When tetragonal LiInI2 (No. 140) is calculated with HSE, the calculated lowest direct bandgap is 1.30 eV, the mass density is 4.66 g/cc and the formation energy ΔE_cp relative to the most competing phases is 34 meV per atom.

When cubic Rb2SnCl6 (rubidium hexachlorostannate) (No. 225) is calculated with r2SCAN+rVV10, the mass density is 3.32 g/cc, the formation energy ΔE_cp relative to the most competing phases is -165 meV per atom and the cohesive energy of the solid is 3.28 eV atom⁻¹.

We ran PET-OMat-S (machine-learned potential) on CrB-type nickel monoboride and found that its volume per atom is 8.0 Å3/atom. Experimentally, it has a volume of 8.02 Å³/atom (diffraction).

We ran r²SCAN on tetragonal VCrNiAl7 (No. 139) and found that its mass density is 4.14 g/cc, its formation energy ΔE_cp relative to the most competing phases is 41 meV per atom, its cohesive energy of the solid is 4.12 eV atom⁻¹ and its density of states at the Fermi energy is 0.27 per eV per atom.

When tetragonal NbNi2Si2 (No. 139) is calculated with r²SCAN, the volume per atom is 12.8 Å3/atom.

We ran revPBE on cubic ordered ZnTe0.25Se0.75 (No. 215) (remark: doubtful: it includes the strain energy of another functional's geometry) and found that its energy of mixing ΔE_mix (reference states: ZnSe and ZnTe, both in space group F-43m) is 19.08 meV per atom.

We ran r²SCAN on cubic ordered TlI0.5Br0.5 (No. 225) and found that its electronic part of the relative permittivity (ε_el) is 6.10.

When cubic USi3 (uranium trisilicide) (No. 221) is calculated with GGA-PBE, the mass density is 8.21 g/cc, the formation energy ΔE_cp relative to the most competing phases is -128 meV per atom, the cohesive energy of the solid is 5.37 eV atom⁻¹ and the density of states at the Fermi energy is 0.81 per eV per atom. In experiments on it, the density is 8.15 g/cm³ (cubic, theoretical density).

We ran DFT-LDA on tetragonal ordered InP0.75Sb0.25 (No. 121) and found that its ΔE_f is -0.17 eV atom⁻¹.

We ran HSE on tetragonal RbCaH2F (No. 123) and found that its calculated lowest direct bandgap is 4.23 eV.

We ran vdW-DF3-opt2 on tetragonal HoPd4Au2Pb (No. 139) and found that its mass density is 14.03 g/cc, its formation energy ΔE_cp relative to the most competing phases is 56 meV per atom and its density of states at the Fermi energy is 0.60 per eV per atom.

We ran B3LYP on B4 zinc oxide (at 4 GPa) and found that its calculated band-gap energy is 2.96 eV. In experiments on ZnO (P63mc) at ambient pressure, the band gap is 3.2 eV (bulk).

We ran learned potential, on a structure that it relaxed and DFT didn't on the (001) surface of Tm2MgNi4In (Pmm2) and found that its MLIP adsorption energy of H (MLIP-relaxed structure, no DFT relaxation) is -0.67 eV, its MLIP adsorption energy of N (MLIP-relaxed structure, no DFT relaxation) is -1.43 eV and its ΔE_H* − ΔE_N* (ML potential, geometry relaxed by the same potential and not by DFT) is 0.76 eV.

We ran DFT-LDA on LiSrPd4 (Cmmm) and found that its magnetic moment per atom is 0.00 Bohr magnetons per atom.

When rhombohedral TlGdTe2 (No. 166) is calculated with r²SCAN, the magnetic moment per atom is 0.00 Bohr magnetons per atom.

We ran GGA-PBEsol on trigonal strontium digermanide (remark: without LO-TO splitting) and found that its top zone-centre optical mode is 222 1/cm.

We ran rSCAN on ZB indium phosphide and found that its directionally averaged hole effective mass (harmonic mean) is 0.164 mₑ. In experiments on it, the hole mass is 0.64 m_e (density-of-states).

When a sheet of NbWS2Se2 (Cm) (2 layers) is calculated with optB88-vdW, the cleaving energy is 0.48 J m-2.

When tetragonal RhAgCu2 (No. 123) (on the lattice of NiAgCu2) is calculated with GGA-PBEsol, the density of electronic states g(E) within roughly 0.2 eV on either side of the Fermi level is 0.706 states/eV per atom, the average Fermi velocity is 3.854 10⁵ m/s, the ħω_p (directional average) is 5.359 eV, the in-plane Drude plasma frequency is 5.524 eV, the intraband plasma energy for polarisation parallel to the c axis is 5.013 eV and the product of resistivity and electron mean free path, averaged over directions is 8.085 10⁻¹⁶ Ω m².

When tetragonal ordered Al0.5Ga0.5Sb (No. 115) is calculated with GGA-PBE, the calculated band-gap energy is 0.39 eV.

When monoclinic RbAuBrCl2 (No. 12) is calculated with r2SCAN+rVV10, the volume per atom is 29.8 Å3/atom.

We ran AMSET (r2SCAN's bands fitted to HSE06's, with spin-orbit coupling) on tetragonal AgBI4 (No. 82) (temperature: 300, bands: hse06, carriers: holes, doping: 19) and found that its POP share of the total hole scattering rate at 300 K (pure crystal) is 92 %, its hole POP scattering rate at 300 K (undoped crystal) is 150.4 per ps and its S (AMSET, p = 10¹⁹ cm⁻³, T = 300 K) is 309 uV/K.

We ran r2SCAN+U on α-gallium fluoride and found that its ΔE_f is -2.92 eV atom⁻¹. When GaF3 (R-3c) is measured, the formation enthalpy is -1163 kJ/mol (298 K).

We ran r²SCAN on rhombohedral Ba3Nb2O8 (No. 148) and found that its magnetic moment per atom is 0.00 Bohr magnetons per atom.